First-principles data

At the DFT-LDA level, Ga2InBPN3 in Cm, No. 8 shows a volume of 12.3 Å³ per atom.
At the r2SCAN-L level, AuSc2Mg in Fm-3m, No. 225 shows a volume of 20.5 Å³ per atom.
According to r2SCAN meta-GGA, YMgNi2 in Fm-3m has a volume of 16.6 Å³ per atom.
At the r2SCAN meta-GGA level, Rb6PF12 in R-3, No. 148 shows a volume of 23.6 Å³ per atom.
At the r2SCAN meta-GGA level, CaPbO3 in Pnma shows a volume of 13.7 Å³ per atom.
According to r2SCAN meta-GGA, Ni13Zn3 in Amm2 has a volume of 10.9 Å³ per atom.
According to r2SCAN meta-GGA, Ni2ZrHf in Pmc2_1, No. 26 has a volume of 16.3 Å³ per atom.
At the r2SCAN meta-GGA level, Cu2PtZrO5 in C2 shows a volume of 13.7 Å³ per atom.
According to r2SCAN meta-GGA, RbBe4As3 in P4/mmm has a volume of 18.1 Å³ per atom.
At the DFT (PBEsol) level, GaAg8 in I4/mmm, No. 139 shows a volume of 16.5 Å³ per atom.
According to r2SCAN+U+rVV10, FeCu2Br6 in C2/c, No. 15 has a volume of 27.8 Å³ per atom.
According to r2SCAN+U, Ag4Mn3O8 in R32 has a volume of 11.8 Å³ per atom.
At the r2SCAN+U level, GaMnF5 in C2/c, No. 15 shows a volume of 12.8 Å³ per atom.
According to DFT (PBEsol), ZnBeGe2N4 in I-42m, No. 121 (remark: doubtful: it relaxed to a cell whose proportions differ from the given one's by over 8%) has a volume of 10.2 Å³ per atom.
According to r2SCAN+rVV10, C3H3F3N4 in P2_1/c, No. 14 has a volume of 9.9 Å³ per atom. When it is measured, the volume is 10.73 Å³/atom (153 K, diffraction).
At the EAM (force field) level, α-Ti in P63/mmc shows a volume of 17.9 Å³ per atom. As measured, it has a volume of 17.64 Å³/atom (diffraction).
According to r2SCAN+rVV10, ScBiK2Se4 in P2/m, No. 10 has a volume of 27.9 Å³ per atom.
According to DFT (PBEsol), AlH3 in R-3c (at 5 GPa) has a volume of 7.2 Å³ per atom. Experiment gives AlH3 (Pnnm) at ambient pressure a volume of 9.52 Å³/atom (293 K, diffraction).
According to r2SCAN meta-GGA, Ca2AgCd in Fm-3m has a volume of 26.4 Å³ per atom.
At the r2SCAN meta-GGA level, ZnBeSi2P4 in I-4, No. 82 shows a volume of 17.8 Å³ per atom.
According to r2SCAN+rVV10, C16H12N4O4Zn in C2/c, No. 15 has a volume of 9.9 Å³ per atom.
At the r2SCAN meta-GGA level, InRh5Ca2B2 in P4/mbm, No. 127 shows a volume of 14.6 Å³ per atom.
At the r2SCAN+U level, Zn2Cr2O7 in Cm shows a volume of 12.1 Å³ per atom.
According to r2SCAN meta-GGA, Ca2Se3O8 in P-1, No. 2 has a volume of 15.1 Å³ per atom.